First-principles data

When intermetallic La3IrAu2 (space group #12) is calculated with r²SCAN, the atomic volume is 28.6 Å³/atom. We ran r²SCAN on LaY3B24 (lanthanum yttrium boride) (space group #123) and found that its ε2^inter(3 eV) is 6.6 and its ε2^inter(5 eV) is 8.5. When WAg3Br2Cl6 (space group #12) is calculated with r2SCAN+U+rVV10, the atomic volume is 24.7 Å³/atom. When BSH (space group #11) (in the unit cell of BSF) is calculated with LDA, the frequency of the lowest Γ-point optical mode (negative values denote imaginary frequencies) is 77.50 cm^-1. When MnSn2F6 (space group C2/c) is calculated with r2SCAN+U+rVV10 shifted to the HSE06 gap, the refractive index in the long-wavelength limit is 1.68, the ε_inf is 2.83, the real refractive index (589 nm) is 1.72, the double refraction at long wavelengths is 0.017, the birefringence Δn at 589 nm is 0.021 and the Vd is 28. We ran r2SCAN+U+rVV10 on BaMnBr6 (barium manganese bromide) (space group #15) and found that its ΔE_hull is 80 meV atom⁻¹ and its density is 4.52 g/cm³. We ran PBEsol on FeGe (iron monogermanide) (space group #221) and found that its atomic volume is 11.6 Å³/atom. In experiments on FeGe (P213), the volume is 12.89 Å³/atom (diffraction). When TiRhAs (titanium rhodium arsenide) (space group #62) is calculated with PBEsol, the bulk modulus K is 200 GPa. We ran r2SCAN+rVV10 on F-43m CdS(110) on F-43m CdSe(110), fit 2 and found that its ideal work of adhesion is 0.40 J/m^2, its minimum distance across the interface is 2.56 angstrom and its interface dipole potential step is -0.05 eV. When MgHgTe2 (magnesium mercury telluride) (space group #15) is calculated with r2SCAN+rVV10, the hole effective mass at 15° from the a* axis is 0.48 m_0, the hole mass along the b-axis is 0.61 m_0 and the effective mass of holes at 15° to the c-axis is 2.1 m_0. We ran a thermal average over PBEsol's bands (fitted to HSE06's) on LiPN2 (space group #122) and found that its hole conductivity effective mass (HSE06 bands) is 1.257 m_0. We ran HSE06 on FrK2Ag3Sb2 (francium potassium silver antimonide) (space group #166) and found that its computed direct gap Eg^dir is 1.58 eV, its computed band gap with SOC is 1.40 eV and its computed lowest direct bandgap including spin-orbit interaction is 1.40 eV.